Q: What does DFT-r2SCAN give for ordered Sc3SbTe1.5Se0.5 (space group C2/m, monoclinic)?
A: The absorption of a small sphere in water (400 to 700 nm) is 15 μm²/μm³ and the absorption of a small sphere in water (700 to 1350 nm) is 12 μm²/μm³.

Task: estimate the DFT-HSE06 result for the (010) surface of Ca3Mg2In3 (space group Immm) (7.4 Å film).
Answer: work function 3.27 eV

Task: estimate the PET-OMat-S+D3(BJ) (machine-learned potential) result for Y2H2SeS3 (space group Pm, monoclinic) (-1.5% uniaxial strain along [010]).
Answer: lowest optical phonon at the zone centre (negative if imaginary) 49.86 cm⁻¹

Task: estimate the DFT-r2SCAN result for La6SbO12 (space group R-3, rhombohedral).
Answer: Curie temperature 71 K, mean field temperature 101 K, Curie Weiss temperature 101 K and magnon bandwidth 627 meV

Task: estimate the DFT-PBEsol result for C15 Cr2Ta (+2% uniaxial strain along [111], other dimensions held) (remark: without LO-TO splitting).
Answer: highest zone-center phonon 406 cm⁻¹

Task: estimate the r2SCAN+rVV10 result for 4H SiC(11-20) on R-3 MgTiO3(01-12).
Answer: work of separation 2.95 J/m², shortest distance across 1.69 Å and interface dipole 2.12 eV

Q: What does DFT-r2SCAN give for Nb2P4O15 (space group P21, monoclinic)?
A: The largest longitudinal e is 0.08 C/m², the largest longitudinal d is 1.6 pC/N, the largest shear d is 1.5 pC/N, the size of hydrostatic d is 1.3 pC/N, the largest longitudinal g is 27.2 mV m/N and the largest thickness coupling k2 is 0.2 %.

Task: estimate the DFT-r2SCAN result for Ga2PtPd5 (space group Pbam, orthorhombic).
Answer: field gradient Vzz (Ga) 0.32 ×10²¹ V/m², field gradient's asymmetry (Ga) 0.10, quadrupole coupling size (Ga) 1.32 MHz and highest NQR line (Ga) 0.663 MHz

Task: estimate the r2SCAN+rVV10 result for C11H9ClCuN9 (space group P21/m, monoclinic).
Answer: energy above hull 352 meV/atom, cohesive energy 4.86 eV/atom and density 1.95 g/cm³

Task: estimate the r2SCAN+rVV10 result for C30H22Co2N4O10 (space group P-1, triclinic).
Answer: elastic constant (C44) 15.3 GPa, elastic constant (C55) 6.4 GPa, elastic constant (C66) 10.5 GPa, elastic constant (C14) 4.3 GPa, elastic constant (C15) -1.1 GPa and elastic constant (C16) -2.1 GPa

Q: What does DFT-r2SCAN give for CaSiN2 (space group I-42d, tetragonal) (remark: without LO-TO splitting)?
A: The highest zone-center phonon is 925 cm⁻¹.

Task: estimate the DFT-r2SCAN result for SnSrNa2 (space group Pmmn, orthorhombic).
Answer: volume 33.1 Å³ per atom

Q: What does r2SCAN shifted to the HSE06 gap give for PuRb4F10 (space group P4/m, tetragonal)?
A: The refractive index at long wavelengths is 1.50, the electronic permittivity is 2.24, the refractive index at 589 nm is 1.51, the birefringence at long wavelengths is 0.067, the birefringence at 589 nm is 0.078 and the Abbe number is 38.

Task: estimate the DFT-r2SCAN result for IrRh6Mn (space group P4/mmm, tetragonal).
Answer: mean Bader charge (Mn) 0.89 e, mean Bader charge (Rh) -0.13 e and mean Bader charge (Ir) -0.14 e

Q: What does DFT-r2SCAN give for interstitial P (P_i) in CaBa2O3 (space group P-3m1, trigonal) (remark: may include the filling of a band, with the framework broken)?
A: The binding energy of one added P atom is -2.81 eV.

Task: estimate the DFT-r2SCAN result for GaLa4C (space group Cmc21, orthorhombic).
Answer: elastic constant (C11) 74.8 GPa, elastic constant (C12) 37.0 GPa, elastic constant (C13) 27.2 GPa, elastic constant (C22) 53.5 GPa, elastic constant (C23) 22.1 GPa and elastic constant (C33) 56.6 GPa

Task: estimate the DFT-r2SCAN result for Li2Ca8O9 (space group P-3m1).
Answer: magnetic moment 0.00 μB per atom

Q: What does rVV10 give for NbMoS2Se2 (space group P-6m2, hexagonal) (remark: without LO-TO splitting)?
A: The highest zone-center phonon is 375 cm⁻¹.

Q: What does DFT-r2SCAN give for Zn6Sc2Y (space group P6/mmm, hexagonal)?
A: The width of hyperbolic range is 0.00 eV and the mean interband ε2 from 800 to 2500 nm is 25.

Task: estimate the DFT-r2SCAN result for BiGa4In2 (space group P2/m, monoclinic).
Answer: states at the Fermi level 0.40 per eV per atom

Task: estimate the r2SCAN+rVV10 result for InZnSb2 (space group I-42d, tetragonal).
Answer: resistivity times mean free path along worst axis 19.2 ×10⁻¹⁶ Ω m²

Q: What does DFT-r2SCAN give for SrLa2B18 (space group P4/mmm)?
A: The formation energy is -0.60 eV per atom.

Task: estimate the SevenNet-0+D3(BJ) (machine-learned potential) result for 3R-MoS2 (+3% uniaxial strain along [11-20]).
Answer: lowest optical phonon at the zone centre (negative if imaginary) 229.4 cm⁻¹

Q: What does HSEsol give for HgCs2Se2 (space group Pbam, orthorhombic)?
A: The volume is 40.0 Å³ per atom.
Experimentally, it has a volume of 39.83 Å³/atom (100 K, diffraction).

Q: What does DFT-r2SCAN give for wurtzite GeSi (space group P63mc, hexagonal)?
A: The electronic permittivity is 12.6, the ionic permittivity is 0.01, the refractive index is 3.55, the birefringence is 0.137, the reflectance below the gap is 0.314 and the electronic polarisability is 8.08 Å³ per formula unit.

Task: estimate the DFT-r2SCAN result for Au4CuY5 (space group P4/mmm, tetragonal).
Answer: interband ε2 (3 eV) 6.5 and interband ε2 (5 eV) 7.3

Task: estimate the DFT-r2SCAN result for Rh3GaAl2 (space group P4/mmm).
Answer: plasma frequency 4.71 eV, rms Fermi velocity 6.85 ×10⁵ m/s, resistivity times mean free path 17.6 ×10⁻¹⁶ Ω m², lowest plasma frequency 4.65 eV, highest plasma frequency 4.75 eV and resistivity times mean free path along best axis 17.2 ×10⁻¹⁶ Ω m²

Task: estimate the r2SCAN+U result for Sr5Mn5O13 (space group P4/m) (at 300 K).
Answer: cubic forces at classical thermal displacements percent of harmonic 16, four phonon percent of heat carrying phonons scattering 6 and tunnelling percent of conductivity 14

Q: What does MACE-MPA-0 (machine-learned potential) give for ordered Ba0.5Sr0.5O (space group P4/mmm, tetragonal)?
A: The formation energy is -2.68 eV per atom.

Task: estimate the r2SCAN+U result for Zn2VO9P2 (space group I4cm, tetragonal).
Answer: elastic constant (C11) 140 GPa, elastic constant (C12) 76.6 GPa, elastic constant (C13) 46.2 GPa, elastic constant (C33) 111 GPa, elastic constant (C44) 12.1 GPa and elastic constant (C66) 68.3 GPa

Task: estimate the DFT-r2SCAN result for Sm2O2Se (space group P-3m1) (at 600 K).
Answer: frequency below which heat is carried in 100 nm grains (50%) 88 cm-1 and frequency below which heat is carried in 100 nm grains (90%) 143 cm-1

Task: estimate the PET-MAD-S 1.6 (machine-learned potential) result for ordered Ga0.5Al0.5Se (space group I4/mcm, tetragonal).
Answer: volume 24.1 Å³ per atom